V3As2O9 (space group P4bm) by r²SCAN+U+rVV10 => electrons per atom (filled shells, V 3d) 3.0, band centre from the valence band top (filled shells, V 3d) -3.21 eV, electrons per atom (filled shells, As 4s) 1.4, band centre from the valence band top (filled shells, As 4s) -7.49 eV, electrons per atom (filled shells, As 4p) 1.6, band centre from the valence band top (filled shells, As 4p) -4.73 eV
Zr3TaSe8 (space group C2/m) by HSE06 hybrid DFT (remark: doubtful: it includes the strain energy of another functional's geometry) => energy relative to the R-3m order 0.204 meV/atom
Zn2GeO4 (space group I-42m), on the lattice of Zn2SiO4 by r2SCAN meta-GGA => static dielectric constant 6.9; vs experiment: unstrained Zn2GeO4 (R-3): static permittivity = 7.02 (polycrystal, infrared dispersion analysis)
Hf4FeCo3 (space group I4/mmm) by r2SCAN meta-GGA => interband ε2 (3 eV) 17, interband ε2 (5 eV) 12
Sc4Mo5C9 (space group P-6m2) by r2SCAN meta-GGA => volume 11.0 Å³ per atom
Y6Mg23Rh (space group Fm-3m) by r2SCAN meta-GGA (remark: metallic, and in good metals electrons carry most of the heat) => bulk over shear modulus 2.13, longitudinal sound speed 5.09 km/s, transverse sound speed 2.74 km/s, mean sound speed 3.05 km/s, Debye temperature 314 K, minimum lattice thermal conductivity 0.70 W/(m K)
KLaTe2 (space group R-3m) by DFT (PBEsol) => shear modulus (Hill average) 15.40 GPa, Young's modulus (Hill average) 38.78 GPa, elastic constant C11 52.35 GPa, elastic constant C12 15.31 GPa, elastic constant C13 17.73 GPa, elastic constant C33 37.36 GPa
MoFe2P12 (space group Pbcn), H_{i} defect by r²SCAN with HSE06 band edges => transition level above valence band (+1/0) 0.62 eV, transition level below conduction band (+1/0) 0.02 eV
CdGa2O4 (01-12) surface (space group R3m) by DFT (PBEsol) (remark: may be polar) => surface energy 1.05 J/m²
BaPdSi (space group P213) by r2SCAN meta-GGA => rms displacement along one axis at 298 K (Ba) 0.101 Å, rms displacement along one axis at 298 K (Pd) 0.093 Å, rms displacement along one axis at 298 K (Si) 0.096 Å
HfZrAu2Ga2 (0001) surface (space group P-6m2), terminated by Hf over Au by r2SCAN meta-GGA => work function 3.23 eV
α-BaAlF5, conduction-band electrons by HSE06 with spin–orbit coupling => Seebeck coefficient at 300 K (doping 1e+18 per cm³) -401 μV/K, Seebeck coefficient at 300 K (doping 1e+19 per cm³) -211 μV/K, Seebeck coefficient at 300 K (doping 1e+20 per cm³) -68 μV/K
Zr2AuGa3 (space group Cm) by r2SCAN meta-GGA => absorption of a small sphere in water (400 to 700 nm) 12 μm²/μm³, absorption of a small sphere in water (700 to 1350 nm) 5.2 μm²/μm³
Y3GaN (space group Pm-3m) by DFT-LDA => lowest optical phonon at the zone centre (negative if imaginary) 110.5 cm⁻¹
HgGa2Se3 (space group P21/m) by r²SCAN+D4 => bulk modulus 13 GPa
Zn2SnP2Te (114) surface (space group I-4m2) by r2SCAN meta-GGA => surface energy 0.66 J/m²